Calculated properties

At the LAK level, KMgAlP2 in C2/m shows a calculated smallest valence-to-conduction band separation at the same k-point of 1.90 eV.
At the HSE06 level, barium azide in P2_1/m shows a calculated smallest valence-to-conduction band separation at the same k-point of 5.09 eV.
According to PBE+D4, a two-dimensional (2D) nanosheet of rhombohedral antimony selenide (2 layers) has a cleavage energy of 0.40 J/m2.
According to r²SCAN linear response, mean field, BaLaFeO4 in I4mm has a T_N^MFA (linear response) of 772 K.
At the r²SCAN+rVV10, for the best-conducting or the mean polarisation level, Na5SnSb4 in P4/m shows a lowest plasmon excitation energy (polarization-averaged or polarized along the best-conducting direction) of 3.63 eV.
At the r2SCAN level, Rb2CaAu2H2 in I4/mmm shows a magnetization M of 0.00 μ_B/atom.
At the DD-r²SCANH with spin-orbit coupling level, Be2PtS3 in P4_2/mmc shows a DD-r2SCANH minimum direct gap minus fundamental gap of 0.15 eV.
According to r²SCAN+rVV10, Ga3Ge3Mo2Te7 in P312 has a theoretical density of 6.00 g/cm3, a formation energy with respect to competing phases of 20 meV per atom and a crystal binding energy relative to isolated atoms of 3.66 eV/atom.
According to r2SCAN, NiOsB in Pnma has a theoretical density of 14.41 g/cm3, a formation energy with respect to competing phases of 148 meV per atom, a crystal binding energy relative to isolated atoms of 6.41 eV/atom and a N(E_F) of 0.52 per eV per atom.
At the r2SCAN level, thorium diarsenide in P4/nmm shows a theoretical density of 8.73 g/cm3, a formation energy with respect to competing phases of 15 meV per atom, a crystal binding energy relative to isolated atoms of 5.10 eV/atom and a N(E_F) of 0.30 per eV per atom.
According to r²SCAN+U+rVV10, Cs2MnCrCl6 in I4/mmm has a maximum local magnetic moment of 4.41 μ_B, a saturation magnetisation μ_0M_s of 0.00 T and a FM stabilisation energy against the most favourable competing order of -3 meV per magnetic atom.
Experiment gives SnAu5 (R32) a volume of 17.88 Å³/atom (diffraction). At the PBEsol level, SnAu5 in F-43m shows a volume of 19.1 Å3/atom.
According to r²SCAN, of the electrons alone, at long wavelengths, SrThN2 in R-3m has a double refraction of 0.239 and a real part of the refractive index of 2.631.
According to r2SCAN, CuRuRhNiAl4 in Pmm2 (1 + 1 superlattice) has a density of states within about 0.4 eV of the Fermi energy of 0.406 states/eV per atom.
According to r2SCAN, Ti3Mo2Ga3H in P6_3/mcm has a magnetization M of 0.00 μ_B/atom.
At the HSE06 level, barium thorate in Cmcm shows a calculated VBM–CBM gap of 4.60 eV.